Computed values

Within r²SCAN+rVV10, cubic MnZrF$_{6}$ (-1% biaxial strain in the (001) plane) is found to have a highest spin magnetic moment among all atomic sites of 4.403 μB, a total energy per atom referenced to zero strain of 2.282 meV/atom and a mean in-plane stress (negative in compression) of -2.184 GPa. Within PBEsol, ScVB$_{2}$O$_{6}$ in R$\bar{3}$ is found to have a highest spin magnetic moment among all atomic sites of 1.517 μB. Within rev-vdW-DF2, eriochalcite (H$_{4}$CuO$_{2}$Cl$_{2}$) (at 5 GPa) is found to have a highest spin magnetic moment among all atomic sites of 0.588 μB. Within r²SCAN, a (001)-oriented surface of LiMnF$_{4}$ in P2$_{1}$/c (13.1 Å film) is found to have a highest spin magnetic moment among all atomic sites of 3.427 μB. Within PBEsol, a (100)-oriented surface of Cs$_{2}$RhF$_{4}$Cl$_{2}$ in I4/mmm (13.8 Å film) is found to have a highest spin magnetic moment among all atomic sites of 0.628 μB. Within HISS, UBiTe in P4/nmm (+1% biaxial strain in the (001) plane) is found to have a highest spin magnetic moment among all atomic sites of 2.780 μB. wolframite-type NiMoO$_{4}$ in P2/c (+2.4% uniaxial strain along [100]) was studied in r²SCAN (remark: not the ground state), where its highest spin magnetic moment among all atomic sites equals 1.656 μB, its total energy per atom referenced to zero strain equals 3.024 meV/atom and its uniaxial stress (+ tensile, − compressive) equals 3.887 GPa. Experiment gives unstrained NiMoO4 (C2/m) an ordered moment of 1.45 μB (for Ni, 1.5 K, neutron powder diffraction). Ba$_{2}$OsBiO$_{6}$ in R$\bar{3}$ (+1.5% uniaxial strain along [1-100], other dimensions held) was studied in rev-vdW-DF2 (remark: not the ground state), where its highest spin magnetic moment among all atomic sites equals 1.991 μB. Within rev-vdW-DF2+U, Y2MnSnO6 in R3 is found to have a highest spin magnetic moment among all atomic sites of 4.628 μB. Within WC, Rb$_{2}$V$_{2}$BrCl$_{5}$ in Amm2 (remark: not the ground state; doubtful) is found to have a highest spin magnetic moment among all atomic sites of 1.881 μB. MoO$_{2}$ in Fm$\bar{3}$m was studied in BLYP, where its highest spin magnetic moment among all atomic sites equals 1.761 μB. PrSCl in P4/nmm was studied in WC, where its highest spin magnetic moment among all atomic sites equals 2.031 μB. Within BEEF-vdW, a (010)-oriented surface of GdSeO$_{3}$Cl in Pnma (3.5 Å film) is found to have a highest spin magnetic moment among all atomic sites of 6.745 μB.